{"compound": "K2C3O3N3H", "space_group": "Cmcm", "method": "DFT-r2SCAN", "50 K vibrational entropy [J/(mol K)]": 24, "100 K vibrational entropy [J/(mol K)]": 73, "200 K vibrational entropy [J/(mol K)]": 151, "298 K vibrational entropy [J/(mol K)]": 210, "600 K vibrational entropy [J/(mol K)]": 348, "1000 K vibrational entropy [J/(mol K)]": 474}
{"compound": "W-Ni compound WNi₄", "space_group": "I4/mmm", "method": "PBEsol+DMFT", "Sommerfeld coefficient [mJ/(mol K²)]": 30.720}
{"compound": "lanthanum cobalt nickel phosphide (LaCoNiP₂)", "space_group": "I4̄m2", "system": "(1 0 0)-oriented surface, 5.7 Å film", "method": "PBEsol+DMFT", "Sommerfeld coefficient [mJ/(mol K²)]": 4.870}
{"compound": "rubidium yttrium osmium oxide (Rb₂YOs₃O₁₂)", "space_group": "R3̄m", "method": "DFT-r2SCAN", "hull distance [meV per atom]": 68, "atomisation energy per atom [eV per atom]": 5.20, "total DOS at the Fermi energy [per eV per atom]": 0.44, "γ_band [mJ/(mol K²)]": 18.7, "theoretical density [g/cm³]": 6.05, "DFT+SOC formation energy [eV per atom]": -1.650}
{"compound": "barium magnesium germanide (BaMgGe)", "space_group": "P4/nmm", "method": "DFT-r2SCAN", "300 K volume [Å3/atom]": 29.24, "theoretical density at a temperature of 300 K [g/cm³]": 4.43, "static bulk modulus [GPa]": 35, "modulus of hydrostatic compression at a temperature of 0 K [GPa]": 34, "modulus of hydrostatic compression at a temperature of 300 K [GPa]": 33, "constant-pressure heat capacity at room temperature [J/(mol K)]": 73.2, "experimental value": "volume = 28.42 Å³/atom (diffraction), density = 4.54 g/cm³ (anti-PbFCl type, directly measured density)"}
{"compound": "Sc-Ti-Al compound Sc₂TiAl", "space_group": "P4/mmm", "method": "DFT-r2SCAN", "hull distance [meV per atom]": 59, "atomisation energy per atom [eV per atom]": 4.32, "total DOS at the Fermi energy [per eV per atom]": 0.61, "γ_band [mJ/(mol K²)]": 5.72, "theoretical density [g/cm³]": 3.38}
{"compound": "a-FeSiB (atomic ratio Fe:Si:B = 66:10:24)", "method": "DFT-r2SCAN", "remark": "a learned potential made the glass", "vibrational entropy (300 K) [k_B per atom]": 2.73, "phonon zero-point energy [meV per atom]": 54.2}
{"compound": "strontium cyanate (SrC2O2N2)", "space_group": "R3c", "method": "DFT-r2SCAN", "heat capacity at constant volume (50 K) [J/(mol K)]": 21.7, "heat capacity at constant volume (100 K) [J/(mol K)]": 47.6, "heat capacity at constant volume (200 K) [J/(mol K)]": 76.3, "heat capacity at constant volume (298 K) [J/(mol K)]": 96.6, "heat capacity at constant volume (600 K) [J/(mol K)]": 136.5, "heat capacity at constant volume (1000 K) [J/(mol K)]": 157.5}
{"compound": "strontium tin vanadium oxide (SrSnV₂O₈)", "space_group": "C2/c", "method": "DFT-r2SCAN", "50 K vibrational entropy [J/(mol K)]": 20, "100 K vibrational entropy [J/(mol K)]": 68, "200 K vibrational entropy [J/(mol K)]": 166, "298 K vibrational entropy [J/(mol K)]": 245, "600 K vibrational entropy [J/(mol K)]": 419, "1000 K vibrational entropy [J/(mol K)]": 562}
{"compound": "Sc2CoZn16", "space_group": "R3m", "method": "DFT-r2SCAN", "hull distance [meV per atom]": 26, "atomisation energy per atom [eV per atom]": 2.09, "total DOS at the Fermi energy [per eV per atom]": 0.33, "γ_band [mJ/(mol K²)]": 15.0, "theoretical density [g/cm³]": 7.08}
{"compound": "Ni-In compound Ni₅In", "space_group": "Cmmm", "method": "PBEsol+DMFT", "Sommerfeld coefficient [mJ/(mol K²)]": 50.940}
{"compound": "Mn-Ni compound Mn₃Ni", "space_group": "Pm3̄m", "method": "DFT-PBEsol", "remark": "doubtful", "lowest optical phonon frequency at Γ (imaginary shown as negative) [cm-1]": 60.29, "average linear CTE at room temperature [10⁻⁶/K]": 9.673, "Grüneisen parameter at room temperature": 2.253, "Cp (300 K) [J/(mol K)]": 96.44, "entropy at 298.15 K [J/(mol K)]": 108.12}
{"compound": "Sr₂Fe₂Ge₂N", "space_group": "C2/m", "method": "DFT-r2SCAN", "hull distance [meV per atom]": 0.0, "atomisation energy per atom [eV per atom]": 4.18, "total DOS at the Fermi energy [per eV per atom]": 0.26, "γ_band [mJ/(mol K²)]": 4.34, "theoretical density [g/cm³]": 5.41}
{"compound": "LaGe3", "space_group": "R-3m", "method": "DFT-r2SCAN", "hull distance [meV per atom]": 101, "atomisation energy per atom [eV per atom]": 4.36, "total DOS at the Fermi energy [per eV per atom]": 0.43, "γ_band [mJ/(mol K²)]": 4.04, "theoretical density [g/cm³]": 6.74}
{"compound": "Au-In-Ga compound Au₃InGa₂", "space_group": "P2₁/m", "method": "DFT-r2SCAN", "hull distance [meV per atom]": 58, "atomisation energy per atom [eV per atom]": 3.24, "total DOS at the Fermi energy [per eV per atom]": 0.31, "γ_band [mJ/(mol K²)]": 4.38, "theoretical density [g/cm³]": 11.82, "DFT+SOC formation energy [eV per atom]": -0.192}
{"compound": "rubidium lithium thallium selenide (RbLiTlSe₂)", "space_group": "C2/m", "method": "r2SCAN+rVV10", "hull distance [meV per atom]": 81, "atomisation energy per atom [eV per atom]": 2.99, "total DOS at the Fermi energy [per eV per atom]": 0.10, "γ_band [mJ/(mol K²)]": 1.15, "theoretical density [g/cm³]": 4.82, "DFT+SOC formation energy [eV per atom]": -0.938}
{"compound": "Ca(SCN)₂·4H₂O", "space_group": "P3₂21", "method": "r2SCAN+rVV10", "heat capacity at constant volume (50 K) [J/(mol K)]": 63, "heat capacity at constant volume (100 K) [J/(mol K)]": 137, "heat capacity at constant volume (200 K) [J/(mol K)]": 230, "heat capacity at constant volume (298 K) [J/(mol K)]": 281, "heat capacity at constant volume (600 K) [J/(mol K)]": 348, "heat capacity at constant volume (1000 K) [J/(mol K)]": 388}
{"compound": "calcium rhodium germanide (Ca₃Rh₂Ge₄)", "space_group": "C2/m", "method": "DFT-r2SCAN", "hull distance [meV per atom]": 56, "atomisation energy per atom [eV per atom]": 4.39, "total DOS at the Fermi energy [per eV per atom]": 0.51, "γ_band [mJ/(mol K²)]": 10.80, "theoretical density [g/cm³]": 5.51}
{"compound": "gold rhodium sulfide (AuRhS₂)", "space_group": "R3̄m", "method": "DFT-r2SCAN", "heat capacity at constant volume (50 K) [J/(mol K)]": 24.8, "heat capacity at constant volume (100 K) [J/(mol K)]": 46.4, "heat capacity at constant volume (200 K) [J/(mol K)]": 75.6, "heat capacity at constant volume (298 K) [J/(mol K)]": 87.2, "heat capacity at constant volume (600 K) [J/(mol K)]": 96.4, "heat capacity at constant volume (1000 K) [J/(mol K)]": 98.4}
{"compound": "a-CoHfNiFe (atomic ratio Co:Hf:Ni:Fe = 53:18:17:12)", "method": "DFT-r2SCAN", "remark": "a learned potential made the glass", "vibrational entropy (300 K) [k_B per atom]": 3.87, "phonon zero-point energy [meV per atom]": 33.3}
{"compound": "titanium monoboride (TiB)", "space_group": "Pnma", "method": "DFT-PBEsol", "average linear CTE at room temperature [10⁻⁶/K]": 5.643, "Grüneisen parameter at room temperature": 1.292, "Cp (300 K) [J/(mol K)]": 36.02, "entropy at 298.15 K [J/(mol K)]": 27.46, "experimental value": "linear thermal expansion coefficient = 8.6 10⁻⁶/K, standard entropy = 30 J/(mol K) (298 K)"}
{"compound": "strontium aluminum silicide (SrAl₃Si)", "space_group": "I4mm", "method": "DFT-r2SCAN", "hull distance [meV per atom]": 51, "atomisation energy per atom [eV per atom]": 3.71, "total DOS at the Fermi energy [per eV per atom]": 0.33, "γ_band [mJ/(mol K²)]": 3.90, "theoretical density [g/cm³]": 3.08}
{"compound": "hafnium palladium germanide (HfPdGe)", "space_group": "Pnma", "method": "DFT-PBEsol", "average linear CTE at room temperature [10⁻⁶/K]": 8.978, "Grüneisen parameter at room temperature": 1.962, "Cp (300 K) [J/(mol K)]": 72.09, "entropy at 298.15 K [J/(mol K)]": 103.41}
{"compound": "HgMoO4", "space_group": "C2/c", "method": "DFT-r2SCAN", "heat capacity at constant volume (50 K) [J/(mol K)]": 31.2, "heat capacity at constant volume (100 K) [J/(mol K)]": 60.6, "heat capacity at constant volume (200 K) [J/(mol K)]": 94.8, "heat capacity at constant volume (298 K) [J/(mol K)]": 114.0, "heat capacity at constant volume (600 K) [J/(mol K)]": 137.4, "heat capacity at constant volume (1000 K) [J/(mol K)]": 144.6}
{"compound": "Y-Ga-Al compound Y₂Ga₁₂Al", "space_group": "P4/nbm", "method": "DFT-r2SCAN", "hull distance [meV per atom]": 49, "atomisation energy per atom [eV per atom]": 3.33, "total DOS at the Fermi energy [per eV per atom]": 0.17, "γ_band [mJ/(mol K²)]": 5.9, "theoretical density [g/cm³]": 6.08}
{"compound": "ordered In₀.₅Al₀.₅Sb", "space_group": "P4̄m2", "method": "r2SCAN, harmonic", "r2SCAN ratio of the top to the bottom of the first phonon gap (1 if gapless)": 1.07, "zero-point energy (r2SCAN) [meV per atom]": 29.0, "vibrational contribution to the entropy at 298 K using the r²SCAN functional [J/(mol K)]": 75.8}
{"compound": "Nb-Co-Ga compound NbCo₄Ga", "space_group": "F4̄3m", "method": "PBEsol+DMFT", "Sommerfeld coefficient [mJ/(mol K²)]": 20.862}
{"compound": "Sc-Au-Ga compound Sc₅Au₂Ga₂", "space_group": "Cmce", "method": "DFT-r2SCAN", "hull distance [meV per atom]": 30, "atomisation energy per atom [eV per atom]": 4.34, "total DOS at the Fermi energy [per eV per atom]": 0.59, "γ_band [mJ/(mol K²)]": 12.51, "theoretical density [g/cm³]": 6.81, "DFT+SOC formation energy [eV per atom]": -0.729}
{"compound": "Sr5C4S", "space_group": "Cm", "method": "DFT-r2SCAN", "hull distance [meV per atom]": 84, "atomisation energy per atom [eV per atom]": 4.76, "total DOS at the Fermi energy [per eV per atom]": 0.40, "γ_band [mJ/(mol K²)]": 9.5, "theoretical density [g/cm³]": 3.09}
{"compound": "Mn-Fe-Pd compound MnFe₄Pd₁₅", "space_group": "P4/mmm", "method": "DFT-r2SCAN", "hull distance [meV per atom]": 1, "atomisation energy per atom [eV per atom]": 4.37, "total DOS at the Fermi energy [per eV per atom]": 0.53, "γ_band [mJ/(mol K²)]": 25.0, "theoretical density [g/cm³]": 10.76}
{"compound": "nickel bismuth selenide (NiBiSe)", "system": "slab cut parallel to the (001) plane, about 9 Å thick, with In for the outermost Bi", "method": "PBEsol+DMFT", "Sommerfeld coefficient [mJ/(mol K²)]": 7.965}
{"compound": "manganese disilicide (MnSi2)", "space_group": "P4/mmm", "method": "DFT-r2SCAN", "hull distance [meV per atom]": 44, "atomisation energy per atom [eV per atom]": 4.38, "total DOS at the Fermi energy [per eV per atom]": 0.35, "γ_band [mJ/(mol K²)]": 2.46, "theoretical density [g/cm³]": 4.81, "experimental value": "MnSi2 (tetragonal): density = 5.24 g/cm³"}